DFT results

Formula; Symmetry; System; Theory; Calculated band-gap energy [eV]; lab value
Rb3Pb2Br5Cl2; I4/mmm; -; r2SCAN+rVV10; 2.35; -
silver magnesium indium sulfide AgMg2InS4; No. 31; -; DD-RSH-CAM with spin-orbit coupling; 3.70; -
MgCd4Se5; Cm; -; HSE12s; 1.92; -
C13H11Br2N2Sb; No. 8; (001) biaxial strain, ε = +1.6%; evGW@r2SCAN; 4.90; -
BaPdI4O12; No. 1; r²SCAN-relaxed geometry; G0W0@r2SCAN; 4.14; band gap = 1.97 eV (UV-vis diffuse reflectance)
cerium copper manganese sulfide Ce2CuMnS5; No. 36; -; hybrid DFT (HSE06); 0.00; -
β-PtI2; P21/c; -; r2SCAN+rVV10; 1.30; -
RbCuTiSe2S; Cmcm; -; hybrid DFT (HSE06); 0.40; -
Na2BaPu2O7; I4/mmm; -; hybrid DFT (HSE06); 2.66; -
La3MgS4; R-3m; -; DFT (r2SCAN); 0.00; -
silver palladium iridium oxide AgPdIrO4; No. 74; -; hybrid DFT (HSE06); 0.51; -
rubidium indium titanium chloride RbIn2TiCl6; No. 146; (0001) biaxial strain, ε = -0.75%; AM05; 0.00; -
FeOCl (iron oxychloride); No. 59; at the r2SCAN+U+rVV10 geometry; r2SCANh; 2.52; band gap = 1.9 eV
Al2GaMnSb3Se; No. 160; -; hybrid DFT (HSE06); 1.31; -
monoclinic thallium gallium diselenide; -; at the r2SCAN+rVV10 geometry; TASK; 2.44; band gap = 1.93 eV
titanium tin fluoride TiSnF6; No. 1; -; DD-r2SCANH with spin-orbit coupling; 5.93; -
Sr2SnO4; P42/ncm; +1% uniaxial strain along [001], other dimensions held; PBEsol0; 5.15; unstrained Sr2SnO4 (Cmce): optical gap = 4.6 eV (roughly, at an unstated temperature, by optical absorption)
potassium silver lanthanum chloride KAg2LaCl6; No. 146; -; hybrid DFT (HSE06); 3.94; -
sodium bismuth indium sulfide NaBiIn4S8; No. 160; -; hybrid DFT (HSE06); 0.67; -
GaInBP3; No. 186; (0001) biaxial strain, ε = -3%; hybrid DFT (HSE06); 0.50; -
Al2NP; Pmc21; -4.5% uniaxial strain along [010], other dimensions held; SCAN; 1.20; -
MgMoO4 (magnesium molybdate); No. 15; -; AM05; 2.91; MgMoO4 (C2/m): band gap = 4.97 eV (single crystal, optical absorption edge)
ZnSnBi2; I-42d; +1.5% uniaxial strain along [001]; MS-PBEl; 0.00; -
Na2IO4H; No. 31; -; hybrid DFT (HSE06); 5.02; -
Mo2NbKSi6N12; No. 189; -; hybrid DFT (HSE06); 2.32; -
Hf-Cr-Ir-Rh compound Hf4Cr2IrRh; No. 123; -; DFT (r2SCAN); 0.00; -
LaTi0.875Sc0.125O3; No. 62; random mixed crystal; hybrid DFT (HSE06); 1.91; -
Ba-Ni-Pd-Zn compound Ba2NiPdZn6; No. 225; -; DFT (r2SCAN); 0.00; -
zinc silicide Zn3Si; No. 25; keeping the Cu3Si lattice; DFT (r2SCAN); 0.00; -
strontium calcium phosphide SrCa4P8; No. 12; -; hybrid DFT (HSE06); 1.87; -
La3AuSiSe7; P63; -; r2SCAN+rVV10; 1.79; -
AlGaAsN; No. 160; -; hybrid DFT (HSE06); 0.00; -